| crystal | space group | system | lab value | method | volume [Å³/atom] |
|---|---|---|---|---|---|
| monoclinic Ca5Pt4 | C2/m | - | - | SevenNet-0 (machine-learned potential) | 24.4 |
| Rb3Na2I5 | Immm | - | - | mBEEF | 43.0 |
| Li6AlCl9 | P-31m | - | - | r2SCAN+rVV10 | 17.9 |
| monoclinic Rb2GeF2Cl4 | C2/m | - | - | PET-MAD-S 1.6 (machine-learned potential) | 25.4 |
| monoclinic Ag3IrCl6F2 | C2/m | - | - | r²SCAN | 21.1 |
| tetragonal CeIrAl4Si2 | P4/mmm | - | - | r²SCAN | 18.0 |
| triclinic La2FeTe4 | P-1 | - | - | r2SCAN+rVV10 | 33.7 |
| triclinic Ag2PbCuBr6 | P1 | - | - | r2SCAN+U+rVV10 | 27.5 |
| orthorhombic Ca3AlSb3 | Pnma | - | - | r2SCAN+rVV10 | 29.3 |
| tetragonal CaWO4 (calcium tungsten oxide) | I41/a | - | volume 13.02 Å³/atom (298 K, diffraction) | PET-OMAD-S (machine-learned potential) | 12.8 |
| orthorhombic SrZrSi2O7 | Cmcm | - | SrZrSi2O7 (P21/c): volume 13.28 Å³/atom (295 K, diffraction) | r2SCAN+D3(BJ) | 12.9 |
| orthorhombic ZrMoWN3 | Imm2 | - | - | PET-OMat-S (machine-learned potential) | 11.5 |
| cubic AsCu3 | Pm-3m | at 3 gigapascals | AsCu3 (P-3c1) at ambient pressure: volume 13.48 Å³/atom (diffraction) | SCAN | 12.3 |
| tetragonal Cu8Ga | I4/mmm | ε_[001] = +2%, uniaxial | - | r²SCAN | 11.8 |
| rhombohedral Y2Mn3Al | R-3m | - | - | r²SCAN | 20.3 |
| La3YMn4Si4 | P4mm | - | - | r²SCAN | 21.5 |